Simulation summary

Crystal & Symmetry & Method & Remark & Result & experiment \\
\hline
Na3Fe2S4 & No. 62 & r²SCAN & - & energy above the ground-state hull 8 meV/atom; cohesive energy 3.75 eV per atom; density 2.75 g/cc & density 2.71 g/cm³ (X-ray density, X-ray diffraction) \\
BaSr2Cu3As3 & R32 & rev-vdW-DF2 & doubtful: it includes the strain energy of another functional's geometry & ΔEf -0.77 eV per atom & - \\
La5Tl3 & No. 15 & TM & - & DOS near EF (about ±0.4 eV) 1.146 states/eV per atom & - \\
hcp Er & - & r²SCAN+rVV10 & - & isotropic shear modulus 32.6 GPa; E_iso 79.0 GPa; Poisson's ratio (polycrystalline average) 0.211; elastic stiffness coefficient c11 92.4 GPa; elastic stiffness coefficient c12 31.7 GPa; elastic stiffness coefficient c13 17.6 GPa & shear modulus 28.3 GPa (hexagonal), Young's modulus 73.1 GPa (polycrystal, 298 K), Poisson's ratio 0.25 (hcp, 298 K), C11 86.3 GPa (hcp, single crystal, 298 K), C12 29.4 GPa (single crystal), C13 22.6 GPa (295 K, measured values compiled by Hearmon) \\
L12 Cu3Au & - & GGA-PBE & - & bulk elastic modulus 142 GPa & bulk modulus 152 GPa \\
inverse spinel NiAl2O4 & No. 91 & r²SCAN+U & - & rigidity modulus 121 GPa; elastic modulus 308 GPa; Poisson's ratio ν 0.27; density 4.52 g/cc; modulus of hydrostatic compression 228 GPa; AU 0.27 & NiAl2O4 (Fd-3m): density 4.45 g/cm³ (293 K) \\
Tm3PbB & No. 221 & GGA-PBEsol & - & DOS near EF (about ±0.2 eV) 4.989 states/eV per atom; spin polarisation near the Fermi level -84.63 %; maximum site-projected spin moment 1.450 μ_B & - \\
ordered HgSe0.6Te0.4 & No. 44 & Stillinger-Weber (force field) & - & atomic volume 30.3 Å^3/atom & - \\